crystal & space group & system & functional & remark & result & lab value \\
\hline
V3IrBe4 intermetallic & Im-3m, No. 229 & - & r2SCAN meta-GGA & - & formation energy per atom -0.1 eV atom⁻¹ & - \\
TaO2I & Cmcm, No. 63 & - & r2SCAN meta-GGA & - & DOS effective mass of electrons mde 1.24 m_e; electron effective mass in the lightest direction 0.27 m_e; energy of the next band above the CBM at the same k-point, relative to the CBM 0.38 eV; DOS effective mass md* for holes 1.69 m_e; mh* along the lightest direction 0.44 m_e; mh* along the heaviest direction 2.14 m_e & - \\
rock-salt ZrC & Fm-3m & at 4 GPa & SCAN & - & density of electronic states g(E) within roughly 0.2 eV on either side of the Fermi level 0.133 states/eV per atom & - \\
Re2S3Se & P3m1 & - & PBE+rVV10L & - & density of electronic states g(E) within roughly 0.2 eV on either side of the Fermi level 0.833 states/eV per atom & - \\
BeNH & P6/m & - & r2SCAN+rVV10 & - & D_calc 1.93 g/cm^3; formation energy with respect to competing phases 97 meV atom⁻¹; cohesive energy of the solid 4.47 eV atom⁻¹ & - \\
strontium copper oxide SrCu2O3 & Cmmm, No. 65 & u: 8.4, double counting: following, kelvin: 600 & PBEsol+DMFT at 600 K with U = 8.4 eV & - & percentage of magnetic-ion-derived states at the poorer edge of the DMFT gap Eg, reported as 0 if Eg is zero or set by a wide band 67 % & - \\
Sc2IrCd & Fm-3m & - & r2SCAN meta-GGA & - & D_calc 8.76 g/cm^3; cohesive energy of the solid 4.73 eV atom⁻¹; electronic DOS g(EF) 0.54 per eV per atom & - \\
Sn3Sb2Te3 & P4/mmm, No. 123 & - & r2SCAN meta-GGA & - & width of the photon-energy range with indefinite permittivity 0.00 eV; chroma 1; perceptual lightness L* 89; a* 0.00; b* -1; smallest eigenvalue of the plasma frequency tensor 1.76 eV & - \\
potassium molybdenum selenide KMo3Se3 & P6_3/m, No. 176 & - & r2SCAN+rVV10 & - & average volume per atom 23 Å^3/atom & - \\
cesium cobalt iodide CsCoI3 & Pm-3m, No. 221 & - & r2SCAN+U & - & average volume per atom 37 Å^3/atom & - \\
K2Pd(OH)6 & R-3, No. 148 & - & an optimally tuned hybrid (PBE-based, with a spin-orbit correction) & - & excess of the minimum direct energy gap over Eg as predicted by the optimally tuned hybrid 0.00 eV & - \\
indium oxychloride & Pmmn, No. 59 & - & HSE06+D3 & - & total magnetic moment per atom 0.0 μB/atom & - \\
hafnium tetraiodide & P2/c, No. 13 & - & r2SCAN meta-GGA & doubtful: it includes the strain energy of another functional's geometry & formation energy per atom -1.2 eV atom⁻¹ & HfI4 (C2/c): formation enthalpy -493.7 kJ/mol (298.15 K) \\
K3Sb4O10(BO3) & P-1, No. 2 & - & r2SCAN meta-GGA & - & D_calc 4.54 g/cm^3; formation energy with respect to competing phases -11 meV atom⁻¹; cohesive energy of the solid 4.51 eV atom⁻¹ & - \\
sodium hafnium nitride NaHf2N3 & I4/mmm, No. 139 & - & HSE06 hybrid DFT & - & average volume per atom 15 Å^3/atom & - \\
aluminum & Fm-3m, No. 225 & at 3 GPa & r2SCAN meta-GGA & - & electron-phonon coupling constant λ 0.338; electronic mean free path at room temperature 31.11 nm & Al (Fm-3m) at ambient pressure: electron–phonon coupling constant 0.38 (by McMillan's formula, inverted McMillan formula from Tc and the Debye temperature) \\
titanium tungsten carbide TiWC2 & R-3m, No. 166 & - & r2SCAN meta-GGA & - & average volume per atom 10 Å^3/atom & - \\
Rb2AtI6Br & P1, No. 1 & - & r2SCAN meta-GGA & - & high-frequency dielectric constant ε∞ 4.50 & - \\
FeOs2Be3 & P63/mmc & - & DFT (PBE) & - & D_calc 12.70 g/cm^3; formation energy with respect to competing phases -1 meV atom⁻¹; cohesive energy of the solid 5.69 eV atom⁻¹; electronic DOS g(EF) 0.71 per eV per atom & - \\
rock-salt hafnium carbide & - & +0.5% biaxial strain in the (110) plane & PET-OMat-S (machine-learned potential) & - & energy relative to the unstrained structure 0.937 meV atom⁻¹; average of the two in-plane principal stresses (tension taken as positive) 2.420 GPa & - \\
TiOsIrGa & F-43m & - & r2SCAN meta-GGA & - & average volume per atom 14 Å^3/atom & - \\
As2Te2Se & R-3m & - & r2SCAN+D4 & - & wavenumber of the lowest optical phonon at the Γ point 51 cm-1; maximum phonon frequency ω_max at Γ (with NAC) 224 cm-1 & - \\
potassium lutetium tin oxide KLuSnO4 & Pmc2_1, No. 26 & - & HSE06 hybrid DFT & - & calculated smallest direct band-gap energy Eg,dir 4.17 eV & - \\
lead chloride & P3, No. 143 & - & r2SCAN+rVV10 & - & calculated smallest direct band-gap energy Eg,dir 4.30 eV & PbCl2 (orthorhombic, Pnma): band gap 4.86 eV (5 K, from n=1 and n=2 excitons, assumed hydrogenic, exciton series) \\